Calculated properties

Ti2CO [I4_1/amd] by r2SCAN → magnetization M 0.0 μ_B/atom
TaVC [P3m1] by r2SCAN → lowest optical phonon frequency at Γ (imaginary shown as negative) 172.9 cm-1, 300 K lattice-scattering resistivity in the basal plane 25.12 uOhm cm, 300 K lattice-scattering resistivity along c 20.39 uOhm cm, λ_ep 0.186, electronic mean free path ℓ at 300 K 11.38 nm
molybdenum tungsten oxide MoWO6 [P4mm], neutral Mo-site vacancy, 32 atoms per supercell by PBEsol (remark: doubtful: the moment doesn't fit the electron count, so bands are partly filled on this k-mesh) → total spin magnetic moment of the cell 0.847 μB, largest single-site spin moment (m_max) 0.128 μB
lithium scandium chloride LiScCl2 [P6_3/mmc] by r2SCAN+rVV10 → magnetization M 0.0 μ_B/atom
manganese germanide MnGe [P2_13] by PBE → mass density 7.87 g/cm³, formation energy with respect to competing phases 22 meV atom⁻¹, cohesive energy per atom 3.91 eV per atom, DOS(E_F) 0.37 per eV per atom
lanthanum cobalt silicide LaCoSi2 [Cmcm] by r2SCAN (remark: the magnetic order is undecided) → magnetization M 0.0 μ_B/atom
chromium technetium fluoride CrTcF6 [P4/m] by r2SCAN+U → maximum on-site magnetic moment 2.50 μB, magnetization 0.00 T, energetic preference for ferromagnetism over the lowest-lying alternative ordering -67 meV per magnetic atom
TiBe [Pm-3m] by r2SCAN → rigidity modulus 83 GPa, E 205 GPa
Zr2CrB2 [P4/mbm], spins ferromagnetic by SCAN → magnetization M 0.3 μ_B/atom
rock-salt CsCl [Fm-3m] by PBEsol → Poisson's ratio (Voigt–Reuss–Hill average) 0.304, aggregate compressional wave velocity V_P 2.658 km s⁻¹, v_t (polycrystal) 1.411 km s⁻¹, elastic-constant Debye temperature T_D 136.1 K [observed: CsCl (CsCl structure, Pm-3m): longitudinal speed of sound 2.839 km/s (polycrystal, derived from elastic constants and density, VRH average), Debye temperature 168 K (from elastic constants, near 0 K); CsCl (CsCl type, Pm-3m): transverse speed of sound 1.594 km/s (286 K, Hill average from single-crystal constants, ultrasonic pulse); CsCl (cubic, Pm-3m): Poisson's ratio 0.27 (polycrystal, 293 K)]
GaInAsP3 [P3m1] by GFN1-xTB (tight binding) (remark: without LO-TO splitting) → highest optical phonon frequency at Γ 381 cm-1
TaSCl2 [C2/m] by r2SCAN+rVV10 → E_form -1.3 eV per atom
Mg4S5O18 [P2_1/m] by r2SCAN+rVV10 → calculated energy gap 2.2 eV
SOF4 [Imm2] by r2SCAN+rVV10 → E_form -1.7 eV per atom
barium tin titanium oxide BaSnTi2O6 [Amm2] by RPBE (remark: doubtful: it relaxed to a cell whose proportions differ from the given one's by over 8%) → direction-averaged hole mass m_h (harmonic mean) 1.578 m0
IrAgCu2 [P3m1] by r2SCAN → lowest optical phonon frequency at Γ (imaginary shown as negative) 51.44 cm-1
LiSbS2 [R-3m] by r2SCAN → magnetization M 0.0 μ_B/atom
Hf-Au-Al compound HfAuAl [R3m] by r2SCAN → atomic volume 19 Å³/atom
silver telluride Ag2Te [F-43m] by PBE (remark: doubtful: the average over energy may be far from the value at the Fermi level itself, and can even change the other way) → density of states within about 0.2 eV of the Fermi energy 0.112 states/eV per atom
Al2V3Mo7O18 [P1] by r2SCAN+U → mass density 5.91 g/cm³, formation energy with respect to competing phases 28 meV atom⁻¹
mercury zinc telluride HgZn3Te4 [Cm] by MACE-MPA-0 (machine-learned potential) → atomic volume 32 Å³/atom
yttrium aluminum oxide YAlO3 [R-3c] by BEEF-vdW → magnetization M 0.0 μ_B/atom
Mg-Ga compound MgGa2 [P6_3/mmc] by r2SCAN → mass density 4.94 g/cm³, formation energy with respect to competing phases -6 meV atom⁻¹, cohesive energy per atom 2.61 eV per atom, DOS(E_F) 0.23 per eV per atom
Heusler SnNi2Lu [Fm-3m] by PBEsol → compression modulus 134 GPa
CuCrF6 [P21/m] by r2SCAN+U → energy of the lowest non-altermagnetic order relative to the lowest altermagnetic order 27.1 meV per magnetic atom, average AM spin splitting 0.002 eV, maximum altermagnetic spin splitting 0.01 eV
lead beryllium fluoride PbBeF4 [I-4] by r2SCAN+rVV10 → atomic volume 12 Å³/atom [observed: PbBeF4 (Pnma): volume 12.91 Å³/atom (diffraction)]
hexagonal Li2O2 by r2SCAN → E_form -1.5 eV per atom [observed: formation enthalpy -152.65 kcal/mol]
scandium gold germanide ScAuGe [P6_3mc], under 2.5 GPa by PBEsol → relative volume variation -2.107 %
sodium cobalt oxide Na7Co4O12 [C2] by r2SCAN → mass density 4.23 g/cm³, formation energy with respect to competing phases 55 meV atom⁻¹, cohesive energy per atom 4.01 eV per atom, DOS(E_F) 0.11 per eV per atom
Sn2S3Te [P3m1], Cl replacing S (site 2 of 3), sublattice concentration 1/12 by rev-vdW-DF2 → density of states within about 0.4 eV of the Fermi energy 0.425 states/eV per atom
Au3P3H4 [C2/c] by r2SCAN → formation energy with respect to competing phases 36 meV atom⁻¹
sodium copper sulfide NaCu2S2 [R-3m] by r2SCAN+rVV10 → smallest eigenvalue of the plasma frequency tensor 0.30 eV, solar absorptivity of a planar surface 55 %, plasmonic figure of merit −ε′/ε″ at 633 nm 0.00, reflectivity at 633 nm 54 %